DFT results

Compound & Space group & Case & Functional & Remark & Result & observed \\
\hline
LiAcAgGe2 & I-4m2 & - & r2SCAN & - & energy above hull 0.0 meV/atom; cohesive energy 3.75 eV/atom; states at Fermi level 0.26 per eV per atom; unenhanced Sommerfeld coefficient 3.10 mJ/(mol K²); density 7.49 g/cm³; formation energy with spin-orbit coupling -0.607 eV/atom & - \\
TiNbAl6 & Cmme & at 8 GPa & PBEsol+DMFT & - & electronic heat capacity coefficient γ 6.248 mJ/(mol K²) & - \\
manganese monoboride (MnB) & Cmcm & under biaxial strain of +2% in the (001) plane & PBEsol+DMFT & - & electronic heat capacity coefficient γ 19.820 mJ/(mol K²) & unstrained MnB (Pnma): Sommerfeld coefficient = 5.48 mJ/(mol K²) \\
NbPt6Cu5 & Cmmm & - & r2SCAN & - & energy above hull 5 meV/atom; cohesive energy 5.35 eV/atom; states at Fermi level 0.35 per eV per atom; unenhanced Sommerfeld coefficient 10.0 mJ/(mol K²); density 15.68 g/cm³; formation energy with spin-orbit coupling -0.337 eV/atom & - \\
FeNi2Al3 & P4/mmm & - & r2SCAN & - & energy above hull 36 meV/atom; cohesive energy 4.64 eV/atom; states at Fermi level 0.38 per eV per atom; unenhanced Sommerfeld coefficient 5.40 mJ/(mol K²); density 5.96 g/cm³ & - \\
amorphous 56.2ZrO2–39.6HfO2–4.2Lu2O3 (mol%) & - & - & r2SCAN+rVV10 & a learned potential made the glass & vibrational entropy at 300 K 2.37 k_B per atom; zero-point energy 67.0 meV/atom & - \\
Hf2Ti2CN & Cmmm & - & PBEsol+DMFT & - & electronic heat capacity coefficient γ 8.538 mJ/(mol K²) & - \\
PtGe2Te2S2 & C2/m & - & r2SCAN+rVV10 & - & isochoric heat capacity (50 K) 53.2 J/(mol K); isochoric heat capacity (100 K) 110.6 J/(mol K); isochoric heat capacity (200 K) 151.9 J/(mol K); isochoric heat capacity (298 K) 163.8 J/(mol K); isochoric heat capacity (600 K) 171.5 J/(mol K); isochoric heat capacity (1000 K) 173.6 J/(mol K) & - \\
Mg2AgN & Cmcm & - & r2SCAN & - & energy above hull 152 meV/atom; cohesive energy 3.25 eV/atom; states at Fermi level 0.20 per eV per atom; unenhanced Sommerfeld coefficient 1.84 mJ/(mol K²); density 4.76 g/cm³ & - \\
Ru2Al3 & I4/mmm & under biaxial strain of -3% in the (110) plane & PBEsol+DMFT & - & electronic heat capacity coefficient γ 2.920 mJ/(mol K²) & - \\
Ti2CuZn & Cmmm & - & PBEsol+DMFT & - & electronic heat capacity coefficient γ 23.016 mJ/(mol K²) & - \\
Ca4Mg & C2/m & - & r2SCAN & - & energy above hull 24 meV/atom; cohesive energy 2.02 eV/atom; states at Fermi level 1.02 per eV per atom; unenhanced Sommerfeld coefficient 12.00 mJ/(mol K²); density 1.58 g/cm³ & - \\
Sr2Ag9Zn6 & P6/mmm & - & r2SCAN & - & energy above hull 103 meV/atom; cohesive energy 2.33 eV/atom; states at Fermi level 0.32 per eV per atom; unenhanced Sommerfeld coefficient 12.9 mJ/(mol K²); density 7.16 g/cm³ & - \\
Ag3Sb with Bi on 1 of 6 Sb sites & - & - & r2SCAN & - & volume change on forming from the elements -6.82 %; heat of formation 0.0519 eV/atom; energy above competing phases 0.052 eV/atom & - \\
La2Pd4Au2Ge & I4/mmm & - & r2SCAN & - & energy above hull 108 meV/atom; cohesive energy 4.61 eV/atom; states at Fermi level 0.39 per eV per atom; unenhanced Sommerfeld coefficient 8.28 mJ/(mol K²); density 10.62 g/cm³; formation energy with spin-orbit coupling -0.725 eV/atom & - \\
Sc3Pt12Al & P4/mmm & - & r2SCAN & - & energy above hull 3 meV/atom; cohesive energy 6.26 eV/atom; states at Fermi level 0.67 per eV per atom; unenhanced Sommerfeld coefficient 25.1 mJ/(mol K²); density 16.78 g/cm³; formation energy with spin-orbit coupling -0.989 eV/atom & - \\
LaNi4Ge & Cmmm & - & PBEsol+DMFT & - & electronic heat capacity coefficient γ 14.160 mJ/(mol K²) & - \\
Y2Cu2O5 & Pna21 & - & r2SCAN & - & vibrational entropy (50 K) 11.7 J/(mol K); vibrational entropy (100 K) 46.8 J/(mol K); vibrational entropy (200 K) 124.2 J/(mol K); vibrational entropy (298 K) 190.8 J/(mol K); vibrational entropy (600 K) 330.3 J/(mol K); vibrational entropy (1000 K) 441.0 J/(mol K) & standard entropy = 196.5 J/(mol K) (powder, 298.15 K, adiabatic calorimetry) \\
LiCrH4 & I41/amd & - & r2SCAN & - & energy above hull 34 meV/atom; cohesive energy 2.55 eV/atom; states at Fermi level 0.13 per eV per atom; unenhanced Sommerfeld coefficient 1.92 mJ/(mol K²); density 2.55 g/cm³ & - \\
Ag2ZnF8 & P21/c & - & r2SCAN & - & isochoric heat capacity (50 K) 58 J/(mol K); isochoric heat capacity (100 K) 125 J/(mol K); isochoric heat capacity (200 K) 199 J/(mol K); isochoric heat capacity (298 K) 232 J/(mol K); isochoric heat capacity (600 K) 262 J/(mol K); isochoric heat capacity (1000 K) 270 J/(mol K) & - \\
Hf4Co2NiPt & Pm & 1/1 superlattice & PBEsol+DMFT & - & electronic heat capacity coefficient γ 14.776 mJ/(mol K²) & - \\
Fe2Al & I4/mmm & - & PBEsol+DMFT & - & electronic heat capacity coefficient γ 61.86 mJ/(mol K²) & - \\
Na6Au7Cd16 & Fm-3m & - & r2SCAN & - & energy above hull 0.0 meV/atom; cohesive energy 1.90 eV/atom; states at Fermi level 0.35 per eV per atom; unenhanced Sommerfeld coefficient 23.8 mJ/(mol K²); density 8.68 g/cm³; formation energy with spin-orbit coupling -0.262 eV/atom & - \\
CaTeO4 & Pbcn & - & r2SCAN & - & vibrational entropy (50 K) 7.2 J/(mol K); vibrational entropy (100 K) 26.4 J/(mol K); vibrational entropy (200 K) 72.0 J/(mol K); vibrational entropy (298 K) 111.6 J/(mol K); vibrational entropy (600 K) 199.2 J/(mol K); vibrational entropy (1000 K) 271.8 J/(mol K) & - \\
MgMn3O7 & R-3 & - & r2SCAN+U & - & isochoric heat capacity (50 K) 13 J/(mol K); isochoric heat capacity (100 K) 48 J/(mol K); isochoric heat capacity (200 K) 133 J/(mol K); isochoric heat capacity (298 K) 189 J/(mol K); isochoric heat capacity (600 K) 248 J/(mol K); isochoric heat capacity (1000 K) 264 J/(mol K) & - \\
Lu5SbTe5 & C2/m & - & a learned potential, harmonic, at constant volume, without any electrons' part, on a structure that the potential relaxed and DFT didn't & - & harmonic heat capacity at 298 K by a learned potential 267 J/(mol K) & - \\
Tb2Co2Al & Immm & - & r2SCAN & - & energy above hull 12 meV/atom; states at Fermi level 0.70 per eV per atom; unenhanced Sommerfeld coefficient 8.25 mJ/(mol K²); density 8.19 g/cm³; net moment without 4f moments 0.00 μB per formula unit & - \\
Ca3Ag4In7 & C2/m & - & r2SCAN & - & energy above hull 36 meV/atom; cohesive energy 2.83 eV/atom; states at Fermi level 0.38 per eV per atom; unenhanced Sommerfeld coefficient 12.3 mJ/(mol K²); density 6.69 g/cm³ & - \\
MoBO3 & R-3c & - & a learned potential, quasi-harmonic to first order, at constant pressure, without any electrons' part, on a structure that the potential relaxed and DFT didn't & - & heat capacity at constant pressure at 300 K by a learned potential 76.5 J/(mol K) & - \\
B19 VPt & Pmma & - & PBEsol+DMFT & - & electronic heat capacity coefficient γ 6.516 mJ/(mol K²) & - \\
Mn4FeAl5 & P4/mmm & - & r2SCAN & - & energy above hull 12 meV/atom; cohesive energy 3.85 eV/atom; states at Fermi level 0.46 per eV per atom; unenhanced Sommerfeld coefficient 10.9 mJ/(mol K²); density 4.99 g/cm³ & - \\
La3Sb2Te & P-3m1 & - & r2SCAN+rVV10 & - & energy above hull 7 meV/atom; cohesive energy 5.13 eV/atom; states at Fermi level 0.34 per eV per atom; unenhanced Sommerfeld coefficient 4.80 mJ/(mol K²); density 6.32 g/cm³; formation energy with spin-orbit coupling -1.666 eV/atom & - \\